r²SCAN predicts that Cu14AlSi (Amm2) has a mean atomic volume of 11.7 Å³ per atom.
Experimentally, Na2GeTeO6 (P-31c) has a volume of 11.96 Å³/atom (diffraction). r²SCAN predicts that Na2GeTeO6 (P-31c) has a mean atomic volume of 12.0 Å³ per atom.
GGA-PBEsol predicts that K₂TiNbO₆ (Fm3̄m) has a mean atomic volume of 12.3 Å³ per atom.
r²SCAN predicts that Sc₂GeSe (P6₃/mmc) has a mean atomic volume of 21.1 Å³ per atom.
HSE12s gives Lu₂PdPtP₂ (Cm) a mean atomic volume of 18.1 Å³ per atom.
HSE gives InGeBi (Cm) a mean atomic volume of 26.3 Å³ per atom.
r²SCAN gives Cr23C6-type Co₂₀Al₃B₆ a mean atomic volume of 9.7 Å³ per atom.
SCAN gives RuCuAl₆ (Fm3̄m) a mean atomic volume of 14.2 Å³ per atom.
r²SCAN predicts that Ca₃YbN₂I₂ (P3m1) has a mean atomic volume of 22.5 Å³ per atom.
r²SCAN predicts that Ca8Rh3Au2 (Cmmm) has a mean atomic volume of 26.4 Å³ per atom.
GGA-PBEsol gives YInSc₂Ga₂N₆ (Cm) a mean atomic volume of 12.2 Å³ per atom.
r2SCAN+rVV10 gives In₂GaBi (P2₁/m) a mean atomic volume of 26.0 Å³ per atom.
r²SCAN predicts that Zn₂HgSe₂Te (Cm) has a mean atomic volume of 26.7 Å³ per atom.
MACE-MPA-0 (machine-learned potential) predicts that Ba₃ZnO₄ (R3̄c) has a mean atomic volume of 19.4 Å³ per atom.
optPBE-vdW gives BeCu₂SiSe₄ (Amm2) a mean atomic volume of 20.7 Å³ per atom.
r²SCAN gives BaCoSn3 (I4mm) a mean atomic volume of 25.4 Å³ per atom.
r2SCAN+U gives PbCoTc₂O₈ (C2/m) a mean atomic volume of 15.6 Å³ per atom.
r²SCAN predicts that HfFe₃Al₂ (Cmmm) (remark: doubtful: the cell isn't fully relaxed) has a mean atomic volume of 13.6 Å³ per atom.
r²SCAN gives YNi₃AlB (P6/mmm) a mean atomic volume of 12.9 Å³ per atom.
rVV10 gives U₂Ir₂In (P4/mbm) (remark: doubtful) a mean atomic volume of 21.7 Å³ per atom.
r2SCAN+rVV10 gives In₃Te (R3̄m) a mean atomic volume of 28.8 Å³ per atom.
When Sc3OsC4 (C2/m) is measured, the volume is 11.52 Å³/atom (293 K, diffraction). r²SCAN gives Sc₃OsC₄ (C2/m) a mean atomic volume of 11.6 Å³ per atom.
r2SCAN+rVV10 predicts that NiTiTe4 (P3m1) has a mean atomic volume of 25.6 Å³ per atom.
r2SCAN+rVV10 gives Rb₃BiU₃Se₈ (R3̄m) a mean atomic volume of 33.3 Å³ per atom.